Computed values

* monoclinic C2H6Hg [P2_1/c], +2.25% shear strain between [001] and [010]: HSE06+D3 calculated energy band gap 5.2 eV
* triclinic RuP3 [P-1]: DFT (r2SCAN) Ru root mean square displacement (1D RMSD) at 298 K 0.048 Å, P root mean square displacement (1D RMSD) at 298 K 0.059 Å
* FeAl2O4 [I41/amd]: r2SCAN+U rigidity modulus 86 GPa, Young's modulus (Y) 227 GPa [experiment: FeAl2O4 (hercynite, spinel, Fd-3m): shear modulus = 84.5 GPa (single crystal, 298 K)]
* tetragonal AlZn2Au4 [I4/mmm]: SCAN+rVV10 (remark: doubtful: it includes the strain energy of another functional's geometry) heat of formation -0.3 eV per atom
* trigonal InGeTaO6 [P-31c], conduction-band electrons: r2SCAN+SOC S at carrier concentration 1e+18 cm⁻³ and T = 300 K -382 μV/K, S at carrier concentration 1e+19 cm⁻³ and T = 300 K -194 μV/K, S at carrier concentration 1e+20 cm⁻³ and T = 300 K -69 μV/K, S at carrier concentration 1e+21 cm⁻³ and T = 300 K -51 μV/K
* triclinic Ag4SF [P-1]: DFT (r2SCAN) heat of formation -0.5 eV per atom
* SrMgO4 [C2]: DD-r2SCANH calculated smallest valence-to-conduction band gap at the same k-point 7.242 eV
* monoclinic BeSiAsP [Cc]: HSE06+SOC intrinsic Seebeck coefficient at 900 K -92 μV/K
* triclinic V2NbAg2S6 [P-1]: r2SCAN shifted to the HSE06 gap static index of refraction (electronic only) 3.74, ε_inf 14.0, n at 589 nm 2.10, long-wavelength birefringence 0.697, birefringence at 589 nm 1.251, photon energy at which the direct absorption coefficient reaches 1 μm⁻¹ 0.97 eV
* tetragonal V5CdRb4O15Cl [P4]: DFT (r2SCAN) cell volume per atom 18 A^3/atom [experiment: volume = 17.76 Å³/atom (diffraction)]
* monoclinic ThCaRb2Se4 [P2/m]: optB86b-vdW calculated smallest valence-to-conduction band gap at the same k-point 1.992 eV
* tetragonal Zn3Mg2SeS4 [I-4m2]: r2SCAN+rVV10 K0 70 GPa
* tetragonal CoMoHf2 [P4/mmm]: DFT (r2SCAN) avg. Im ε_inter for λ from 800 to 2500 nm 42
* tetragonal LaZn2Si2 [P4/mmm]: DFT-PBEsol cell volume per atom 18 A^3/atom
* rock-salt SrO [Fm-3m], -2.4% uniaxial strain along [111]: hybrid DFT (HSE06) calculated energy band gap 4.7 eV [experiment: unstrained SrO (Fm-3m): band gap = 5.77 eV]
* orthorhombic Ir5V(100) [Cmmm], 7.6 Å film: HSE12+SOC (remark: doubtful: it includes the strain energy of another functional's geometry) surface energy per unit area 3.6 J m⁻²
* hexagonal Pd2ScCaAs2 [P6_3/mmc]: DFT (r2SCAN) calculated energy band gap 0.0 eV
* C5H9Cl4FeN2 [P21]: r2SCAN+rVV10 N 2p electron count per atom (filled states) 3.1, occupied N 2p band centre relative to the VBM -5.76 eV, H 1s electron count per atom (filled states) 0.7, occupied H 1s band centre relative to the VBM -5.61 eV, Fe 3d electron count per atom (filled states) 6.0, occupied Fe 3d band centre relative to the VBM -3.59 eV
* rhombohedral GeSb2Te4(0001) covered by cubic GeTe(111): r2SCAN+rVV10 work of separation W_sep 0.48 J m⁻², shortest film–substrate distance 3.14 Å
* tetragonal Pt2Mg9La [I4_1/amd]: DFT (r2SCAN) R(450 nm) 60 %, R(550 nm) 67 %, R(633 nm) 70 %, R(650 nm) 71 %
* tetragonal Co2YBGe(100) [I4mm], 5.6 Å film: DFT (r2SCAN) density of states within about 0.2 eV of the Fermi energy 0.742 states/eV per atom
* rhombohedral Cu4Pt3 [R3]: DFT (r2SCAN) unscreened Drude plasma frequency ħω_p 4.35 eV, first (lowest) plasmon energy 23.71 eV, Q_LSP (−ε′/ε″) at 633 nm 0.41, solar absorptance at zero transmittance 34 %, daylight transmittance of a 10 nm film 21 %, hyperbolic window width 0.00 eV
* Mg2HgZnS4 [I-42m]: DFT (r2SCAN) magnesium phonon band centre 260 cm-1, mercury phonon band centre 58 cm-1, zinc phonon band centre 145 cm-1, sulfur phonon band centre 247 cm-1
* ZrMnSrN3, film, in (110) orientation,, about 9 Å thick (on the ordered crystal's own axes): HISS (remark: doubtful: this k-mesh is coarse for a metal) electron affinity χ 2.2 eV
* Hf2CrN3 [P-3m1], Fe substituting for Cr, 1 in 8: HISS total magnetization of the cell 19.32 μ_B, maximum local spin moment 3.128 μ_B
* trigonal InPbCsCl6 [P312]: MACE-MPA-0 (machine-learned potential) cell volume per atom 40 A^3/atom
* CaNbO3 [Pnma]: r2SCAN+rVV10 magnetization M 0.0 μ_B/atom
* CoRu3Pd4Si4 [I-42m]: r2SCAN+rVV10 magnetization M 0.3 μ_B/atom
* monoclinic Cu2AgSe3 [Cc]: DFT (r2SCAN) nearest-neighbour Cu–Se distance 2.33 Å, nearest-neighbour Ag–Se distance 2.57 Å
* zero-dimensional perovskite Cs4PbBr6 [R-3c], Ga substituting for Pb, 1 in 4: r2SCAN+rVV10 total magnetization of the cell 1 μ_B, maximum local spin moment 0.387 μ_B
* trigonal MnKSbI6 [P312]: r2SCAN+U+rVV10 maximum spin moment within an atomic sphere 4.62 μ_B
* hexagonal Au3Pt2Sc3 [P-62m]: DFT (r2SCAN) maximum ρλ over the transport axes 16.6 ×10⁻¹⁶ Ω m²